TiTa<sub>2</sub>Nb<sub>3</sub>N<sub>6</sub> (space group P3m1) | r²SCAN+D3(BJ) | formation energy -1.44 eV/atom
MoFeGa (space group I4mm) | PET-OMat-S (machine-learned potential) | formation energy -0.07 eV/atom
K<sub>2</sub>ThSnS<sub>4</sub> (space group P2/m) | r²SCAN+rVV10 | formation energy -1.59 eV/atom
ZnCN<sub>2</sub> (space group R-3m) | vdW-DF-cx | formation energy -0.13 eV/atom
HfSn<sub>4</sub>S<sub>7</sub>Se<sub>3</sub> (space group P3m1) | rev-vdW-DF2 | formation energy -0.68 eV/atom
Ti3Ru5 (space group P-6m2) | GGA-PBEsol | formation energy -0.12 eV/atom
Au<sub>2</sub>B (space group P6<sub>3</sub>/mmc) | GGA-PBEsol | formation energy 0.45 eV/atom
CaLi4AsP (space group P2/m) | LDA (remark: doubtful: it includes the strain energy of another functional's geometry) | formation energy -0.92 eV/atom
Ba2Cu2CoO2Se2 (space group I4/mmm) | SCAN+rVV10 (remark: doubtful: it includes the strain energy of another functional's geometry) | formation energy -1.51 eV/atom
LuH2Br (space group R-3m) | optPBE-vdW | formation energy -1.16 eV/atom
GaAlSe3 (space group C2/m), sheet, 1 layer | r²SCAN+D3(BJ) | formation energy -0.70 eV/atom
Y<sub>2</sub>SiO<sub>5</sub> (space group Pnma) | r²SCAN | formation energy -3.58 eV/atom; vs measured: Y2SiO5 (C2/c): formation enthalpy -2868 kJ/mol (high-temperature drop solution calorimetry)
Zr<sub>3</sub>Tc<sub>2</sub>Pd (space group P-3m1) | r²SCAN | formation energy -0.52 eV/atom
Pd7WSe16 (space group R-3) | r²SCAN+rVV10 | formation energy -0.28 eV/atom
WGaSi (space group P6<sub>2</sub>22) | r²SCAN | formation energy -0.12 eV/atom
KTeO<sub>2</sub>F (space group P2<sub>1</sub>/c) | r²SCAN | formation energy -1.83 eV/atom
TlRa<sub>2</sub>Cu<sub>2</sub>CmO<sub>7</sub> (space group Pmm2) | r²SCAN | formation energy -1.93 eV/atom
Co<sub>12</sub>Rh<sub>3</sub>Pt (space group Imm2) | r²SCAN | formation energy -0.02 eV/atom
Cs<sub>2</sub>PtBr<sub>2</sub>F<sub>4</sub> (space group I4/mmm) | r²SCAN+rVV10 | formation energy -2.00 eV/atom
HfTi<sub>2</sub>N<sub>2</sub> (space group Immm) | r²SCAN | formation energy -1.68 eV/atom
Cr<sub>4</sub>B (space group P-4m2), spin-paired calculation | r²SCAN | formation energy -0.01 eV/atom
Cd<sub>3</sub>MgS<sub>2</sub>Te<sub>2</sub> (space group Pm) | GGA-PBEsol | formation energy -0.59 eV/atom
Y<sub>3</sub>ZnNiCuAl<sub>3</sub> (space group P-6) | r²SCAN | formation energy -0.56 eV/atom
RbTlAgF<sub>6</sub> (space group C2) | r²SCAN | formation energy -1.99 eV/atom
Zr<sub>2</sub>WNb<sub>2</sub>C<sub>5</sub> (space group R-3m) | GGA-PBEsol | formation energy -0.63 eV/atom
YbRuIn<sub>2</sub> (space group Cmcm) | HSE (remark: doubtful: it includes the strain energy of another functional's geometry) | formation energy -0.26 eV/atom
In<sub>3</sub>PAs<sub>2</sub> (space group Pm), Pm configuration, 50% heteroatomic pairs | PET-OMat-S (machine-learned potential) | formation energy -0.23 eV/atom
CaTiCl5 (space group C2/c) | r²SCAN | formation energy -2.21 eV/atom
Cd4SnSe5 (space group R-3m) | MACE-MPA-0 (machine-learned potential) | formation energy -0.48 eV/atom
MnCo<sub>5</sub>Al<sub>6</sub> (space group Cmmm) | r²SCAN | formation energy -0.47 eV/atom
FrAuI<sub>2</sub>Cl (space group I4/mmm) | GGA-PBEsol | formation energy -0.95 eV/atom
Hf3TiC2S2 (space group P-3m1), P-3m1 order with 5% unlike pairs | GGA-PBEsol | formation energy -1.42 eV/atom